Compound & Symmetry & Case & Functional & Remark & Result & measured \\
\hline
CaAgCuSi2 & I-4m2 & at 6 GPa & DFT (PBEsol) & - & density of states within about 0.2 eV of the Fermi level 0.267 states/eV per atom & - \\
Mo$_{5}$Ta & Cmmm, orthorhombic & +2% biaxial strain parallel to (001), zero out-of-plane strain & r2SCAN meta-GGA & - & lowest optical phonon at the zone centre (negative if imaginary) 149.6 cm⁻¹ & - \\
PbSi$_{5}$C$_{6}$ & P-4m2, tetragonal & - & GFN1-xTB (tight binding) & - & elastic constant C33 289.5 GPa; elastic constant C44 145.2 GPa; Poisson's ratio (Hill average) 0.236; longitudinal speed of sound in a polycrystal 8.475 km/s; transverse speed of sound in a polycrystal 4.984 km/s; elastic Debye temperature 716.3 K & - \\
La$_{2}$CaAs$_{2}$ & P4/mbm, tetragonal & - & r2SCAN+rVV10 & - & permittivity at 633 nm (ε1) 6.9; permittivity at 633 nm (ε2) 8.8 & - \\
MnRh14Pt & P4/mmm & - & r2SCAN meta-GGA & - & largest spin moment within a sphere 3.83 μB & - \\
SrAg2In5 & - & (010) film, about 12 Å thick (on the ordered crystal's own axes), with Ga for the outermost In & HSE06 hybrid DFT & - & calculated band gap 0.00 eV & - \\
ThY$_{2}$ & R-3m, rhombohedral & - & r2SCAN meta-GGA & - & unscreened plasma energy of free electrons 4.13 eV; least unscreened plasma energy over polarisations 3.56 eV; lowest plasmon 12.26 eV; plasmonic quality −ε1/ε2 at 633 nm 0.14; sunlight absorbed by an opaque piece 33 %; daylight through a 10 nm film 15 % & - \\
ScY$_{3}$Ba$_{3}$Se$_{8}$ & R-3m, rhombohedral & - & r2SCAN+rVV10 & - & interband ε2 (0.5 eV) 7.0; interband ε2 (0.75 eV) 2.6; interband ε2 (1 eV) 1.4; interband ε2 (1.25 eV) 0.47; interband ε2 (1.5 eV) 0.37; interband ε2 (2 eV) 0.58 & - \\
C$_{5}$H$_{4}$N$_{2}$O$_{2}$ & P2$_{1}$/m, monoclinic & P = 3 GPa & r2SCAN+D3(BJ) & without LO-TO splitting & highest zone-center phonon 3317 cm⁻¹ & - \\
K4(H6TeO6)(P4O12)·2H2O & C2/c & (11-1) surface, ending in HO (out of KHO) over half a plane of H, O, H (out of HOP), HO (out of HO3), O (out of KH2O), TeO (out of TeO2), KH2 (out of KH2O), HO3, OP (out of HOP) and O, from the bulk band edges & r2SCAN meta-GGA & - & surface ionization energy 7.17 eV & - \\
AuRbH$_{2}$F$_{8}$ & C2/m, monoclinic & - & r2SCAN+rVV10 & - & volume 14.3 Å³ per atom & - \\
DyKSe$_{2}$ & R-3m, rhombohedral & - & r2SCAN+rVV10 & - & electron mass (in the ab plane) 0.45 m_e; electron mass (along c) 0.71 m_e & - \\
MnCo$_{3}$ & P-6m2, hexagonal & - & BEEF-vdW & doubtful & density of states within about 0.2 eV of the Fermi level 1.216 states/eV per atom; mean Fermi velocity 2.886 10⁵ m/s; spin polarisation near the Fermi level -14.90 %; largest spin moment on one atom 1.619 μB & Co0.75Mn0.25 (alloy, Fm-3m): ordered moment = 0.6 μB (for Co, average moment) \\
Co3SiC & Cmcm & - & DFT (PBEsol) & the magnetic order is undecided & largest atomic moment 0.18 μB; magnetisation 0.04 T; size of the spin polarisation at Fermi level 3 %; lead of parallel spins over the best other order 1 meV per magnetic atom & - \\
C$_{26}$H$_{28}$Cl$_{2}$N$_{4}$O$_{2}$RuS$_{2}$ & C2, monoclinic & - & r2SCAN+rVV10 shifted to the HSE06 gap & - & onset of direct absorption at 1 per μm 3.12 eV; calculated onset above band gap 0.11 eV; onset of direct absorption at 10 per μm 3.16 eV; direct absorption at 589 nm 0.00 per μm; efficiency of an ideal solar cell 0.5 μm thick by direct absorption 2.7 % & - \\
PdCuKF$_{6}$ & P2, monoclinic & - & r2SCAN shifted to the HSE06 gap & - & calculated onset above band gap 0.03 eV; onset of direct absorption at 10 per μm 3.93 eV; direct absorption at 589 nm 1.8 per μm; efficiency of an ideal solar cell 0.5 μm thick by direct absorption 12.3 % & - \\
C$_{7}$H$_{4}$F$_{2}$O$_{2}$ & P2$_{1}$/c, monoclinic & - & HSE06 hybrid DFT & - & calculated band gap 4.11 eV & - \\
AgCs$_{5}$S$_{2}$(010) surface & P2$_{1}$/c, monoclinic & - & r2SCAN meta-GGA & - & surface energy 0.16 J/m² & - \\
Cu$_{2}$AgPt & I4/mmm, tetragonal & - & DFT (PBEsol) & without LO-TO splitting & highest zone-center phonon 227 cm⁻¹ & - \\
ordered Ga$_{0.5}$Al$_{0.5}$O(10-11) surface & R-3m, rhombohedral & terminated by a half-occupied layer of Ga over O & r2SCAN meta-GGA & - & outer atoms move out from slab middle (Ga) 0.33 Å & - \\
AlZr$_{4}$Ge$_{7}$ & I-4m2, tetragonal & - & r2SCAN meta-GGA & - & electrons per atom (filled shells, Ge 4p) 2.7; band centre from the Fermi level (filled shells, Ge 4p) -3.46 eV & - \\
Fm-3m Ir(100) on Fm-3m CaSe(100) & - & - & r2SCAN+rVV10 & - & shortest distance across 2.71 Å; interface dipole 2.67 eV & - \\
beta-NaFeO2-type ZnGeN$_{2}$ & - & - & r2SCAN meta-GGA & - & band edge's slope at 300 K (conduction edge at a fixed lattice) -0.15 meV/K; band edge's zero point shift (conduction edge at a fixed lattice) -87 meV; band edge's shift at 300 K (conduction edge at a fixed lattice) -111 meV & - \\
Ag$_{7}$O$_{11}$N & Fmm2, orthorhombic & - & r2SCAN meta-GGA & - & interband ε2 (3 eV) 4.9; interband ε2 (5 eV) 1.5 & - \\